Calculated properties

When CaAg2GaAl (space group Imm2) is calculated with r²SCAN, the electric field gradient Vzz at Ca is 1.09 ×10²¹ V/m², the EFG asymmetry parameter η at the Ca site is 0.70, the Ca quadrupolar coupling magnitude is 1.08 MHz, the highest ν_NQR(Ca) is 0.219 MHz, the electric field gradient Vzz at Ga is 0.77 ×10²¹ V/m² and the EFG asymmetry parameter η at the Ga site is 0.82. When ScFeO3 (space group P4mm) is calculated with r2SCAN0, the net magnetization is 0.00 Bohr magnetons per atom. When Sc2IrO6 (space group P-31m) is calculated with r2SCANh (remark: the magnetic order is undecided), the net magnetization is 0.00 Bohr magnetons per atom. When Ni5Cu4 (space group I4/mmm) is calculated with r²SCAN, the bulk modulus is 194 GPa. When LiH4IO6·H2O (space group P-1) is calculated with r2SCAN+SOC, the spin splitting of the valence band is 0.00 meV, the spin-splitting coefficient αVB is 0.00 eV Å, the conduction-band spin splitting is 0.00 meV and the conduction-band spin-splitting constant α is 0.00 eV Å. We ran r2SCAN+D3(BJ) on CaPtO3 (space group P6322) and found that its mean atomic volume is 13.6 A^3/atom. When CaPtO3 (Cmcm) is measured, the volume is 11.40 Å³/atom (diffraction). When γ-MnO(OH) (space group P21/c) (at 300 K) is calculated with r2SCAN+U, the frequency at 50% cumulative lattice thermal conductivity is 101 1/cm and the frequency at 90% cumulative lattice thermal conductivity is 229 1/cm. When amorphous Hf76Y16Al8 oxide is calculated with r²SCAN (remark: a learned potential made the glass), the static relative permittivity is 18.475. We ran AM05 on neutral O at an interstitial site (O_i) in Mg4RhNi (space group I422) (supercell size: 24 atoms, reference: pure elements) (remark: doubtful: it includes the strain energy of another functional's geometry) and found that its formation energy E_f is -3.51 eV. When 8H-zinc sulfide is calculated with HSE06, the BTE-calculated a-axis lattice thermal conductivity κL at T = 300 K at the HSE06 level is 31.45 W m-1 K-1, the κ_lat along the b axis at 300 K from the phonon Boltzmann equation in HSE06 is 31.45 W m-1 K-1, the HSE06 κph(300 K) along the crystallographic c axis from the Peierls–Boltzmann equation is 23.27 W m-1 K-1, the κ-weighted median phonon MFP (HSE06, BTE, 300 K) is 326.2 nm, the average isotopically pure lattice thermal conductivity at 300 K (BTE, HSE06) is 31.27 W m-1 K-1 and the relative weight of the four-phonon channel in the scattering of phonons that carry heat, from HSE06-based Boltzmann transport at 300 K is 16.3 %. In the lab, ZnS (phase not stated) shows a thermal conductivity of 27.2 W/(m K) (293 K). In the lab, ZnS (wurtzite, P63mc) shows a thermal conductivity of 27 W/(m K) (in the basal plane). We ran r²SCAN on Am2AuP2O (space group C2/m) and found that its P–P nearest-neighbor distance is 2.17 Å, its distance between the nearest americium and oxygen atoms is 2.29 Å and its distance between the nearest gold and phosphorus atoms is 2.41 Å. We ran HSE06 on Au on the Ti site (Au_Ti) in rutile (titanium dioxide) (remark: further charges may be stable) and found that its ε(+/-) − Ev is 1.59 eV, its Ec − ε(+/-) is 1.81 eV, its ε(-/2-) − Ev is 2.28 eV, its Ec − ε(-/2-) is 1.12 eV, its ε(2-/3-) − Ev is 2.58 eV and its Ec − ε(2-/3-) is 0.82 eV. When BaAg2GeSe4 (space group I222) is calculated with r2SCAN+SOC (remark: The undoped crystal's own electrons and holes change the coefficient by 10 μV/K or more up to 10¹⁸ per cm³ at 600 K and up to 10¹⁹ at 900 K, and the second set's often at heavier doping and lower temperature too. Those values hang on the gap, and on giving electrons and holes the same relaxation time. r2SCAN usually makes a gap too narrow. HSE06 gives these bands a gap of 0.93 eV), the thermopower S (undoped, T = 300 K) is 57 μV K⁻¹, the thermopower S (undoped, T = 600 K) is 15 μV K⁻¹ and the thermopower S (undoped, T = 900 K) is 4 μV K⁻¹. We ran r²SCAN on HfZrMo4 (space group F-43m) and found that its lightness in the CIE L*a*b* color space is 84, its CIELAB red-green coordinate a* is -1, its CIELAB b* (+ yellow, − blue) is 2 and its C* is 2. We ran r2SCAN+rVV10 on La4RhIrTe2 (space group P2/m) and found that its bulk resistivity times mean free path along the axis where the product is largest is 21.6 ×10⁻¹⁶ Ω m². When P on the Se site (P_Se) in CsGaSe3 (space group P21/c) (4e site (0.05, 0.68, 0.86)) is calculated with r2SCAN+rVV10 with HSE06 band edges, the PL FWHM (300 K, electron capture, initial charge 0) is 0.59 eV.